Computed values

| Formula | Space group | Case | experiment | Theory | Result |
|---|---|---|---|---|---|
| lanthanum scandium oxide (LaScO3) | R3c, No. 161 | - | LaScO3 (Pnma): band gap 6.0 eV (onset of optical conductivity) | HSE06 | computed bandgap energy 5.87 eV |
| Ca3NiMn6O16 | Cm, No. 8 | - | - | r2SCAN | modulus of rigidity (G) 57 GPa; modulus of elasticity 145 GPa |
| antifluorite disodium telluride | - | (001) plane strained biaxially by -1.6% | unstrained Na2Te (fluorite, Fm-3m): density 2.93 g/cm³ (X-ray) | PBEsol | calculated density 3.102 g/cc; mean distance to the closest neighbouring atom 3.114 angstrom; distance from tellurium to the closest atom in its first coordination shell 3.114 angstrom; largest Te–ligand distance in the first coordination shell 3.114 angstrom; (001) out-of-plane strain 1.265 % |
| InGaO2 | - | sheet, two layers, turned 180°, O over O | - | PBE+D3(BJ) | bilayer E_bind per unit area 0.217 J/m² |
| CaMg4Hg | Cmmm, No. 65 | wavelength: 300, thickness: 10 | - | PBEsol, from the optical spectrum | Drude plasma frequency 6.31 eV |
| Mg2NiH4 | I-42m | - | Mg2NiH4 (C2/m): volume 9.81 Å³/atom (diffraction) | r2SCAN | volume 9.9 A^3/atom |
| PrBS3 | Pna21 | (100) surface, another cut | - | r2SCAN | surface energy γ 0.96 J/m² |
| BaRu2Sb2 | I4/mmm, No. 139 | - | - | phonons alone in r2SCAN, at 300 K | electronic mean free path ℓ at T = 300 K calculated with r²SCAN 8.9 nm |
| LiSi4C2N3 | C222_1, No. 20 | - | - | r2SCAN | calculated density 3.17 g/cc; energy relative to competing phases 102 meV atom⁻¹; crystal binding energy relative to isolated atoms 5.80 eV/atom |
| KSrRu4As4 | P4/mmm, No. 123 | - | - | r2SCAN | volume 20.8 A^3/atom |
| Zr2CoIrBi2 | P-4m2, No. 115 | - | - | r2SCAN+rVV10 | calculated density 11.30 g/cc; energy relative to competing phases 17 meV atom⁻¹; crystal binding energy relative to isolated atoms 5.53 eV/atom |
| Ga2AlAs3 | I-4m2, No. 119 | same cell size and shape as Ga2AlP3 | - | PBEsol | computed bandgap energy 1.10 eV |